formula, symmetry, system, functional, remark, result, experiment
antiperovskite Co3SnC, -, "biaxially strained by +2.4% in the (001) plane, cell otherwise fixed", PBE, -, electronic density of states near the Fermi level (within about 0.2 eV) 0.762 states/eV per atom; spin polarisation near the Fermi level -29.00 %; largest single-site spin moment (m_max) 0.737 μB; elastic strain energy 17.91 meV atom⁻¹; half-trace of the in-plane stress tensor (compression negative) 10.08 GPa, -
NiB, Cmcm, +2% biaxial strain in the (001) plane, r2SCAN, -, electronic density of states near the Fermi level (within about 0.2 eV) 0.280 states/eV per atom; average Fermi velocity 4.670 10⁵ m/s; ħω_p (directional average) 5.014 eV; direction-averaged resistivity scaling figure of merit (ρ0λ) 10.86 10⁻¹⁶ Ω m²; elastic strain energy 8.848 meV atom⁻¹; half-trace of the in-plane stress tensor (compression negative) 8.736 GPa, -
LaTe, Fm-3m, constrained to the InTe lattice, PBE+D3(BJ), -, electronic density of states near the Fermi level (within about 0.2 eV) 0.519 states/eV per atom; average Fermi velocity 8.873 10⁵ m/s, -
AgAl3, P4/mmm, -, WC, -, electronic density of states near the Fermi level (within about 0.2 eV) 0.343 states/eV per atom, -
L11 PtCu, R-3m, -, PBEsol, -, "electronic density of states near the Fermi level (within about 0.2 eV) 0.424 states/eV per atom; average Fermi velocity 7.397 10⁵ m/s; ħω_p (directional average) 7.083 eV; ħω_p,ab 7.932 eV; unscreened plasma frequency along c 4.968 eV; direction-averaged resistivity scaling figure of merit (ρ0λ) 8.015 10⁻¹⁶ Ω m²", -
TiAl3-type NbGa3, -, -, LDA, -, electronic density of states near the Fermi level (within about 0.2 eV) 0.156 states/eV per atom; average Fermi velocity 3.598 10⁵ m/s, -
Be, P63/mmc, -, LDA, -, "electronic density of states near the Fermi level (within about 0.2 eV) 0.059 states/eV per atom; ħω_p (directional average) 5.597 eV; ħω_p,ab 5.992 eV; unscreened plasma frequency along c 4.709 eV; direction-averaged resistivity scaling figure of merit (ρ0λ) 19.65 10⁻¹⁶ Ω m²; ρ0λ within the basal plane 17.61 10⁻¹⁶ Ω m²", -
TaVC2, P-6m2, -, LDA, -, electronic density of states near the Fermi level (within about 0.2 eV) 0.940 states/eV per atom; average Fermi velocity 2.798 10⁵ m/s, -
Heusler MgNi2In, Fm-3m, -, PBEsol, -, electronic density of states near the Fermi level (within about 0.2 eV) 0.592 states/eV per atom; average Fermi velocity 5.751 10⁵ m/s; isotropic shear modulus μ (Hill approximation) 43.41 GPa; E_Hill 116.4 GPa; C11 140.7 GPa; C12 112.6 GPa, -
HfTaCu2, P-6m2, constrained to the TiTaCu2 lattice, PBEsol, -, "electronic density of states near the Fermi level (within about 0.2 eV) 0.679 states/eV per atom; average Fermi velocity 3.402 10⁵ m/s; ħω_p (directional average) 4.792 eV; ħω_p,ab 4.732 eV; unscreened plasma frequency along c 4.910 eV; direction-averaged resistivity scaling figure of merit (ρ0λ) 11.53 10⁻¹⁶ Ω m²", -
fluorite-type LaH2, Fm-3m, at 2.5 GPa, PBEsol, -, electronic density of states near the Fermi level (within about 0.2 eV) 0.309 states/eV per atom; average Fermi velocity 5.185 10⁵ m/s; ħω_p (directional average) 4.036 eV; direction-averaged resistivity scaling figure of merit (ρ0λ) 16.37 10⁻¹⁶ Ω m², "LaH2 (Fm-3m): plasma energy 3.88 eV (film, ellipsometry)"
δ-TiH2, Fm-3m, -, TPSS, -, electronic density of states near the Fermi level (within about 0.2 eV) 0.565 states/eV per atom; average Fermi velocity 1.959 10⁵ m/s, -
PbSn2, Fm-3m, -, PBE+SOC, -, electronic density of states near the Fermi level (within about 0.2 eV) 0.416 states/eV per atom, -
TiNbC2, P4/mmm, -, PBE, -, electronic density of states near the Fermi level (within about 0.2 eV) 0.331 states/eV per atom; average Fermi velocity 6.238 10⁵ m/s, -
LuAuGe, P63mc, at a pressure of 8 GPa, PBEsol, doubtful, electronic density of states near the Fermi level (within about 0.2 eV) 0.146 states/eV per atom, -
NiAgIn2, Fm-3m, -, PBEsol, -, electronic density of states near the Fermi level (within about 0.2 eV) 0.274 states/eV per atom; average Fermi velocity 10.07 10⁵ m/s; ħω_p (directional average) 6.723 eV; direction-averaged resistivity scaling figure of merit (ρ0λ) 11.82 10⁻¹⁶ Ω m², -
SnSb, I4mm, -, LDA, -, electronic density of states near the Fermi level (within about 0.2 eV) 0.316 states/eV per atom; average Fermi velocity 13.06 10⁵ m/s, -
Ba2RuTaO6, Fm-3m, -, PBEsol, -, electronic density of states near the Fermi level (within about 0.2 eV) 0.352 states/eV per atom; spin polarisation near the Fermi level -74.48 %; isotropic shear modulus μ (Hill approximation) 96.23 GPa; E_Hill 246.7 GPa; largest single-site spin moment (m_max) 0.733 μB; Poisson's ratio (Voigt–Reuss–Hill average) 0.282, -
Sc3CoC4, Immm, "(100) face, 6.8-Å-thick slab", LDA, -, electronic density of states near the Fermi level (within about 0.2 eV) 0.717 states/eV per atom, -
Hf2MoTiN4, I4/mmm, -, optB86b-vdW, -, electronic density of states near the Fermi level (within about 0.2 eV) 0.577 states/eV per atom, -
Nb4CN2, I4/mmm, -, PBEsol, -, electronic density of states near the Fermi level (within about 0.2 eV) 0.473 states/eV per atom; isotropic shear modulus μ (Hill approximation) 159.3 GPa; E_Hill 403.1 GPa; C11 629.4 GPa; C12 109.5 GPa; C13 135.7 GPa, -
AgZn, Fd-3m, constrained to the LiZn lattice, r2SCAN+rVV10, -, electronic density of states near the Fermi level (within about 0.2 eV) 0.220 states/eV per atom; average Fermi velocity 15.25 10⁵ m/s, -
PdNiSi4, R-3m, -, PBEsol, -, electronic density of states near the Fermi level (within about 0.2 eV) 0.338 states/eV per atom, -
ZrVMoSi6, P2, +1.6% equibiaxial strain in (001), PBEsol, -, electronic density of states near the Fermi level (within about 0.2 eV) 0.383 states/eV per atom; elastic strain energy 9.150 meV atom⁻¹; half-trace of the in-plane stress tensor (compression negative) 6.322 GPa, -
shandite Rh3Sn2S2, R-3m, -, PW91, -, electronic density of states near the Fermi level (within about 0.2 eV) 0.620 states/eV per atom, -
Al2Ti, Immm, on the lattice of Al2Cu, LDA (VWN)+SOC, -, electronic density of states near the Fermi level (within about 0.2 eV) 1.173 states/eV per atom; average Fermi velocity 2.713 10⁵ m/s, -
Pt2Al3, P-3m1, "biaxially strained by +3% in the (0001) plane, cell otherwise fixed", PW91, -, electronic density of states near the Fermi level (within about 0.2 eV) 0.192 states/eV per atom; elastic strain energy 28.95 meV atom⁻¹; half-trace of the in-plane stress tensor (compression negative) 8.844 GPa, -
Au2CuAl, I-4m2, -, r2SCAN, -, electronic density of states near the Fermi level (within about 0.2 eV) 0.237 states/eV per atom; isotropic shear modulus μ (Hill approximation) 24.67 GPa; E_Hill 70.27 GPa; C11 174.4 GPa; C12 170.9 GPa; C13 121.5 GPa, -
vacancy-ordered double perovskite Rb2WCl6, -, -, r2SCAN, -, electronic density of states near the Fermi level (within about 0.2 eV) 1.292 states/eV per atom, -
Lu, P63/mmc, uniaxially strained by +1% along [0001], WC, -, electronic density of states near the Fermi level (within about 0.2 eV) 1.631 states/eV per atom; average Fermi velocity 3.241 10⁵ m/s, -
Cu3Au-type HfRh3, -, -1.2% equibiaxial strain in (001), PBE+SOC, -, electronic density of states near the Fermi level (within about 0.2 eV) 0.853 states/eV per atom; average Fermi velocity 4.373 10⁵ m/s, -
InS, Fm-3m, -, PBE, -, electronic density of states near the Fermi level (within about 0.2 eV) 0.511 states/eV per atom; average Fermi velocity 7.466 10⁵ m/s; isotropic shear modulus μ (Hill approximation) 11.18 GPa; E_Hill 31.52 GPa; C11 65.06 GPa; C12 54.08 GPa, -